Simulation summary

compound; space group; case; method; remark; phonon-limited basal-plane resistivity at 300 K [μΩ·cm]; phonon-limited electrical resistivity ρc at 300 K [μΩ·cm]; electron-phonon coupling parameter; electron mean free path at 300 K [nm]; experiment
AuPd; P-6m2; -; DFT (PBEsol); -; 4.717; 5.968; 0.162; 21.36; AuPd (alloy, Fm-3m): resistivity = 23.53 μΩ cm (293 K, recommended value from a critical evaluation of measurements)
hexagonal Nb₂CSb; P6₃/mmc; on the lattice of Hf2CSb; r2SCAN meta-GGA; doubtful; 111.2; 92.62; 2.012; 1.407; -
tetragonal Hf₂NbSi; P4/mmm; on the lattice of Hf2NbGa; DFT (PBEsol); -; 28.85; 60.79; 0.701; 3.900; -
tetragonal MgLa₂Al; P4/mmm; -; DFT (PBEsol); -; 120.3; 76.60; 1.074; 2.273; -
tetragonal YNb₂Al₄; I4/mmm; -; r2SCAN meta-GGA; -; 28.86; 20.71; 0.298; 8.213; -
hexagonal Y₃IrPd₂Al₃; P6̄2m; -; r2SCAN meta-GGA; -; 61.22; 22.05; 0.383; 5.162; -
Li3Zn; P63/mmc; -; DFT (PBEsol); -; 18.58; 14.67; 0.514; 6.970; -
tetragonal ordered Ta₀.₅Nb₀.₅SiAs; P4mm; -; r2SCAN meta-GGA; -; 44.78; 57.47; 0.222; 9.458; -